Simulation summary

When C28H32N16 [P-1] is calculated with r2SCAN+rVV10, the distance to the convex hull is 244 meV atom⁻¹, the cohesive energy (E_coh) is 4.80 eV per atom and the mass density is 1.46 g/cm^3. We ran r2SCAN+U on MoVGa2O6 [C2/c, no. 15] and found that its maximum spin moment within an atomic sphere is 1.77 Bohr magnetons. We ran r2SCAN on Ta3Ti2B6 [Cmmm, no. 65] and found that its density of states at the Fermi level is 0.21 per eV per atom. We ran r2SCAN on PdSi4P4 [P1, no. 1] (at a temperature of 600 K) and found that its heat-carrier mean free path (median) is 62 nm, its median group speed of heat-conducting phonon modes is 3.8 km s⁻¹ and its median heat-carrier lifetime is 14 ps. We ran r2SCAN on Tl2YBa [P4/mmm, no. 123] and found that its average Ba Bader charge is 1.14 e, its average Y Bader charge is 1.54 e and its average Tl Bader charge is -1.34 e. When Gd6IrI10 [P-1] is calculated with r2SCAN+rVV10, the NN Gd–Ir separation is 2.67 Å and the NN Gd–I separation is 3.02 Å. When PuTl2Te3 [C2/m, no. 12] is calculated with r2SCAN+rVV10, the density of states at the Fermi level is 0.61 per eV per atom. We ran r2SCAN on Ir6Bi4O19 [I23, no. 197] and found that its net spin moment with SOC is 1.14 μB per formula unit. We ran r2SCAN on RhSi [P21/c] and found that its √⟨u²⟩ per Cartesian component for Rh at 0 K is 0.032 Å and its √⟨u²⟩ per Cartesian component for Si at 0 K is 0.047 Å. When Na3AcBi2Se6 [C2/m] is calculated with HSE06, the calculated energy band gap is 2.65 eV. When W substituting for In in InSiTe3 [P-31m] (1 in 6) is calculated with r2SCAN+D3(BJ), the a is 7.054 Å, the c-axis length is 7.156 Å, the average distance from the dopant site to its 6 nearest neighbors is 2.827 Å and the ΔV_atom/V_atom is -1.238 %. When GaAgZnTe3 [Cm, no. 8] is calculated with rSCAN, the calculated lowest direct band-gap energy E_dir is 0.434 eV. We ran r2SCAN+D3(BJ) on a gallium substitutional on antimony (GaSb) in tetradymite-type Sb2SeTe2 (site fraction 1/14) and found that its a is 4.177 Å, its c-axis length is 30.46 Å, its average distance from the dopant site to its 6 nearest neighbors is 2.780 Å and its ΔV_atom/V_atom is -1.317 %. We ran r2SCAN on lithium tetramolybdate [P-1, no. 2] and found that its atomic volume is 13.2 Å3/atom. Measurements on Li2Mo4O13 (P21) find a volume of 13.11 Å³/atom (153 K, diffraction). When F-43m ZnS(110) on P-43m Cu3TaS4(110) is calculated with r2SCAN+rVV10, the W_sep is 0.803 J/m², the shortest nearest-neighbor distance across the interface is 2.19 Å and the interface dipole Δ is 0.285 eV. We ran r2SCAN on Cs2KPb3Po(CO3)2F3 [P3m1] and found that its E_form is -1.84 eV per atom.